According to r2SCAN+D3(BJ), HfSn3SSe7 (No. 156) ((0001) biaxial strain, ε = +2.4%) has a theoretical smallest direct gap of 1.141 eV.

At the sX-LDA level, diarsenic trisulfide (No. 2) shows a theoretical smallest direct gap of 2.613 eV. When As2S3 (phase not stated) is measured, the smallest direct gap is 2.8 eV (single crystal, absorption).

According to DFT (PBEsol), Ba3PbO4 (No. 38) has a theoretical smallest direct gap of 2.361 eV.

According to DD-r2SCANH, TeSe2 (No. 5) has a theoretical smallest direct gap of 1.692 eV.

According to HISS, α-zinc pyrovanadate (No. 15) (+1.5% [010]/[100] shear strain) has a theoretical smallest direct gap of 4.796 eV.

According to B3LYP, Al2SnO5 (No. 63) (constrained to the Al2TiO5 lattice) has a theoretical smallest direct gap of 6.046 eV.

At the GW (G0W0@r2SCAN) level, SnGeS3 (No. 148) shows a theoretical smallest direct gap of 0.960 eV. When SnGeS3 (P21/c) is measured, the band gap is 2.23 eV.

According to GW (G0W0@PBE), Sr3Sb2O8 (R-3m) has a theoretical smallest direct gap of 4.848 eV.

At the MS1 level, stannous sulfide (No. 186) (at a pressure of 1.5 GPa) shows a theoretical smallest direct gap of 0.905 eV. When SnS (alpha-SnS, orthorhombic Pnma) at ambient pressure is measured, the smallest direct gap is 1.3 eV (single crystal, 300 K, spectroscopic ellipsometry).

At the HSE06 hybrid DFT level, hafnium dioxide (No. 137) ((001) biaxial strain, ε = -3.6%) shows a theoretical smallest direct gap of 6.463 eV. As measured, unstrained HfO2 (monoclinic, P21/c) has a smallest direct gap of 5.61 eV (powder, 300 K, diffuse reflectance).

At the HSE06 hybrid DFT level, Ag2HgGeSe3Te (No. 8) (at a pressure of 1 GPa) shows a theoretical smallest direct gap of 0.482 eV.

At the HSE06 hybrid DFT level, Cd2SSe (Pmm2) shows a theoretical smallest direct gap of 1.716 eV.

At the LMBJ level, rhombohedral lanthanum gallium oxide (No. 167) (-2% axial strain in the [0001] direction) shows a theoretical smallest direct gap of 4.541 eV. In experiments on unstrained LaGaO3 (orthorhombic perovskite, Pnma), the band gap is 4.4 eV.

According to GW (G0W0@r2SCAN), Cu4Zr2Te5S (No. 8) ((001) biaxial strain, ε = +4.5%) has a theoretical smallest direct gap of 0.929 eV.

According to HSE06 hybrid DFT, Sr2AuSbO6 (No. 12) has a theoretical smallest direct gap of 3.584 eV and a direction-averaged hole mass m_h (harmonic mean) of 2.878 m_e.

At the r2SCAN meta-GGA level, hexagonal lanthanum(III) oxide (No. 164) (+3% axial strain in the [11-20] direction) shows a theoretical smallest direct gap of 4.350 eV. When La2O3 (C-form, Ia-3) is measured, the optical gap is 5.6 eV (film, onset of strong absorption, UV absorption edge).